- Ni5Zr3Te6 (space group P31m), pH: 7: a Pourbaix diagram (r2SCAN+rVV10, with tabulated energies of ions and oxides) ΔG$_{pbx}$ (pH 7, 1.23 V) 4.08 eV per atom, fraction of non-O, non-H atoms dissolved or released as gas at pH 7 and 1.23 V 79 %, volume of O-bearing solid corrosion products normalized to the volume of material consumed (pH 7, 1.23 V) 0.4
- Mg$_{5}$InGa (space group P4/mmm), pH: 7: a Pourbaix diagram (r2SCAN, with tabulated energies of ions and oxides) ΔG$_{pbx}$ (pH 7, 1.23 V) 6.02 eV per atom, fraction of non-O, non-H atoms dissolved or released as gas at pH 7 and 1.23 V 71 %, volume of O-bearing solid corrosion products normalized to the volume of material consumed (pH 7, 1.23 V) 0.6
- antiperovskite Sc$_{3}$InN, pH: 7: a Pourbaix diagram (r2SCAN, with tabulated energies of ions and oxides) ΔG$_{pbx}$ (pH 7, 1.23 V) 5.49 eV per atom, fraction of non-O, non-H atoms dissolved or released as gas at pH 7 and 1.23 V 20 %, volume of O-bearing solid corrosion products normalized to the volume of material consumed (pH 7, 1.23 V) 1.7
- MgO2 (space group Pa-3), pH: 7: a Pourbaix diagram (r2SCAN, with tabulated energies of ions and oxides) ΔG$_{pbx}$ (pH 7, 1.23 V) 0.42 eV per atom, fraction of non-O, non-H atoms dissolved or released as gas at pH 7 and 1.23 V 100 %, volume of O-bearing solid corrosion products normalized to the volume of material consumed (pH 7, 1.23 V) 0.0
- rhombohedral iron trifluoride, pH: 7: a Pourbaix diagram (r2SCAN+U, with tabulated energies of ions and oxides) ΔG$_{pbx}$ (pH 7, 1.23 V) 0.38 eV per atom, fraction of non-O, non-H atoms dissolved or released as gas at pH 7 and 1.23 V 75 %, volume of O-bearing solid corrosion products normalized to the volume of material consumed (pH 7, 1.23 V) 0.5
- Ti$_{2}$Ag$_{2}$Al (space group I4/mmm), pH: 7: a Pourbaix diagram (r2SCAN, with tabulated energies of ions and oxides) ΔG$_{pbx}$ (pH 7, 1.23 V) 5.41 eV per atom, fraction of non-O, non-H atoms dissolved or released as gas at pH 7 and 1.23 V 40 %, volume of O-bearing solid corrosion products normalized to the volume of material consumed (pH 7, 1.23 V) 1.3
- Ba$_{3}$Sn$_{2}$O$_{5}$(OH)$_{4}$ (space group C2), pH: 7: a Pourbaix diagram (r2SCAN+rVV10, with tabulated energies of ions and oxides) ΔG$_{pbx}$ (pH 7, 1.23 V) 0.21 eV per atom, fraction of non-O, non-H atoms dissolved or released as gas at pH 7 and 1.23 V 60 %, volume of O-bearing solid corrosion products normalized to the volume of material consumed (pH 7, 1.23 V) 0.3
- Mg$_{3}$CuZn$_{5}$ (space group P$\bar{3}$m1), pH: 7: a Pourbaix diagram (r2SCAN, with tabulated energies of ions and oxides) ΔG$_{pbx}$ (pH 7, 1.23 V) 4.15 eV per atom, fraction of non-O, non-H atoms dissolved or released as gas at pH 7 and 1.23 V 89 %, volume of O-bearing solid corrosion products normalized to the volume of material consumed (pH 7, 1.23 V) 0.2
- strontium chromite (SrCrO$_{3}$) (space group P3$_{1}$21), pH: 7: a Pourbaix diagram (r2SCAN+U, with tabulated energies of ions and oxides) ΔG$_{pbx}$ (pH 7, 1.23 V) 0.35 eV per atom, fraction of non-O, non-H atoms dissolved or released as gas at pH 7 and 1.23 V 100 %, volume of O-bearing solid corrosion products normalized to the volume of material consumed (pH 7, 1.23 V) 0.0
- MgAuAl (space group Pnma), pH: 7: a Pourbaix diagram (r2SCAN, with tabulated energies of ions and oxides) ΔG$_{pbx}$ (pH 7, 1.23 V) 4.46 eV per atom, fraction of non-O, non-H atoms dissolved or released as gas at pH 7 and 1.23 V 33 %